Simulation summary

Within r2SCAN meta-GGA, monoclinic Fe$_{8}$Co$_{2}$Ni (C2/m, No. 12) is found to have a shear modulus of 91.1 GPa, a Young's modulus of 235 GPa, a Poisson ratio of 0.29, a density of 8.15 g/cm³, a hydrostatic bulk modulus of 189 GPa and a universal anisotropy index of 0.91.
Within r2SCAN meta-GGA, orthorhombic Y$_{3}$Ag$_{4}$Sn$_{2}$Si$_{2}$ (Immm, No. 71) is found to have an elastic constant (C11) of 157 GPa, an elastic constant (C12) of 61.5 GPa, an elastic constant (C13) of 56.1 GPa, an elastic constant (C22) of 145 GPa, an elastic constant (C23) of 63.4 GPa and an elastic constant (C33) of 155 GPa.
Within r2SCAN meta-GGA, a (011) slab of orthorhombic CuGaSeS (I2$_{1}$2$_{1}$2$_{1}$, No. 24) (top layer Cu, then Se, from the bulk band edges) is found to have a surface electron affinity of 4.15 eV.
low-cristobalite AlPO$_{4}$ was studied in r2SCAN meta-GGA, where its volume equals 14.7 Å³/atom. Measurements on AlPO4 (P3221) find a volume of 12.88 Å³/atom (298 K, diffraction).